DFT results

At the r2SCAN meta-GGA level, LuWO4 [I4_1/a] shows a unit cell dimension a of 5.165 Å, a lattice constant c of 10.82 Å, a theoretical density of 9.731 g/cm³ and a mean distance to the closest neighbouring atom of 1.931 Å.
According to r2SCAN with HSE06 band edges, Tm vacancy in LaTmO3 [Pnma] (remark: further charges may be stable; 4f levels left out) has an E(+3/+2) - E_VBM of 0.49 eV, an E_CBM - E(+3/+2) of 5.95 eV, an E(+2/+1) - E_VBM of 0.88 eV, an E_CBM - E(+2/+1) of 5.57 eV, an E(+1/-3) - E_VBM of 1.29 eV and an E_CBM - E(+1/-3) of 5.16 eV.
At the r2SCAN+rVV10 level, Cs4K2SbAs [P-6m2] shows an elastic shear modulus of 6.6 GPa, a Young's modulus (Y) of 16.9 GPa, a Poisson's ratio of 0.28, a theoretical density of 3.63 g/cm³, a hydrostatic bulk modulus of 12.6 GPa and an elastic anisotropy (universal index) of 0.23.
According to r2SCAN+U shifted to the HSE06 gap, CrSnIrO6 [P4_2nm] has a calculated E_onset − Eg of 0.01 eV, a direct absorption edge (α = 10 μm⁻¹) of 1.21 eV, an optical absorption coefficient for vertical transitions at a wavelength of 589 nm of 21 per μm and an ideal PCE at 0.5 μm absorber thickness (direct transitions only) of 33.2 %.
At the r2SCAN meta-GGA level, LaCoCuAl5 [Imm2] shows an elastic shear modulus of 63.6 GPa, a Young's modulus (Y) of 157 GPa, a Poisson's ratio of 0.23, a theoretical density of 4.78 g/cm³, a hydrostatic bulk modulus of 96.9 GPa and an elastic anisotropy (universal index) of 0.22.
According to r2SCAN+D3(BJ)-ATM, AgCd2GaSe4 [I-42m] has a harmonic mean of the directional hole effective masses of 0.277 m_0.
At the HSE06 hybrid DFT level, BaSn3I8 [R-3m] shows a calculated monolayer energy gap of 2.87 eV.
According to r2SCAN+U, Ba2FeO3F [P4/nmm] (for T = 300 K) has a lattice contribution to the thermal conductivity along a within one grain of size 100 nm of 3.9 W m-1 K-1, a b-axis κph within one 100 nm crystallite of 3.9 W m-1 K-1 and an intragrain lattice thermal conductivity along c for a grain size of 100 nm of 1.3 W m-1 K-1.
At the r2SCAN+rVV10 level, C7H6S5 [P-1] shows a ΔEf of 0.10 eV/atom.
At the r2SCAN meta-GGA level, lead metasilicate [Amm2] shows a theoretical density of 7.382 g/cm³, a mean distance to the closest neighbouring atom of 1.808 Å, a unit cell dimension a of 3.080 Å, a unit-cell parameter b of 6.168 Å, a lattice constant c of 6.708 Å and an average Si-site bond length (6 nearest neighbors) of 2.126 Å. As measured, PbSiO3 (monoclinic, P2/c) has a density of 6.49 g/cm³ (293 K).
According to r2SCAN meta-GGA, Mg2Zn2In [Cmmm] has a ΔEf of -0.10 eV/atom.
According to r2SCAN meta-GGA, MnAs4 [C2/m] has a Bader volume averaged over Mn sites of 12.3 Å^3 and a Bader volume averaged over As sites of 23.5 Å^3.
At the r2SCAN meta-GGA level, a neutral Si vacancy in Ge7Si25 [P1] (site 1a at 0.5 0.5 0.25, Si-rich) (remark: ends as Ge on Si's site beside a vacancy of Ge) shows a formation enthalpy of 3.32 eV.
According to r2SCAN+rVV10, MgSb2Te4 [R-3m] has an elastic shear modulus of 19.5 GPa, a Young's modulus (Y) of 49.0 GPa, a Poisson's ratio of 0.25, a theoretical density of 5.92 g/cm³, a hydrostatic bulk modulus of 31.0 GPa and an elastic anisotropy (universal index) of 0.90.
According to HSE06 hybrid DFT, LaAg2Pb2 [I4/mmm] has a calculated VBM–CBM gap of 0.00 eV.
According to r2SCAN+rVV10, amorphous Zn0.65In0.25Al0.1O1.175 (remark: a learned potential made the glass) has a Cahill-Pohl lower limit to the thermal conductivity at room temperature of 0.95 W m-1 K-1, a high-temperature minimum thermal conductivity (Cahill model) of 1.1 W m-1 K-1, a longitudinal sound velocity vl of 5.22 km s⁻¹ and a vT of 2.55 km s⁻¹.
At the DFT (PBEsol) level, cadmium selenide [R3m] shows an average volume per atom of 28.1 Å3/atom. In the lab, CdSe (P63mc) shows a volume of 28.05 Å³/atom (diffraction).
According to r2SCAN meta-GGA, La2MgRh4Bi3 [P-4m2] has a per-atom electron population of the occupied La(5d) states of 2.1, an occupied La 5d band centre relative to EF of -2.34 eV, a per-atom electron population of the occupied La(4f) states of 0.2, an occupied La 4f band centre relative to EF of -1.64 eV, a per-atom electron population of the occupied Rh(4d) states of 8.5 and an occupied Rh 4d band centre relative to EF of -2.36 eV.
At the r2SCAN meta-GGA level, CaSn2O5 [P-1] (for T = 300 K) shows a 50% thermal conductivity accumulation frequency at 100 nm grain size of 89 cm^-1 and a 90% thermal conductivity accumulation frequency at 100 nm grain size of 290 cm^-1.
At the r2SCAN meta-GGA level, MgRuGa [Cmcm] (remark: doubtful: the average over energy may be far from the value at the Fermi level itself, and can even change the other way) shows a DOS within ~0.2 eV of EF of 0.412 states/eV per atom.
According to r2SCAN and HSE06, Mg4MnS5 [C2/m] has a position of the strongest infrared absorption band of 232 cm^-1, an infrared intensity IIR of the strongest IR-active phonon of 1031 km/mol, an IR intensity summed over all modes of 5569 km/mol and a wavenumber of the highest-lying longitudinal polar phonon of 394 cm^-1.
According to r2SCAN+U, V(SO4)F [P-1] has a sulfur electric field gradient (Vzz) of 0.93 ×10²¹ V/m², a η of the EFG at S of 0.38, a magnitude of CQ(S) of 1.56 MHz, a highest NQR transition frequency for S of 0.798 MHz, a fluorine electric field gradient (Vzz) of 9.62 ×10²¹ V/m² and a η of the EFG at F of 0.10.
According to DFT-LDA, LaScNi2Sn2 [P-3m1] has an average volume per atom of 19.8 Å3/atom.
According to HSE06+D3, zirconium dichloride [P6_3/mmc] has a ΔEf of -1.94 eV/atom. Experiment gives ZrCl2 (phase not stated) a formation enthalpy of -502 kJ/mol (298.15 K).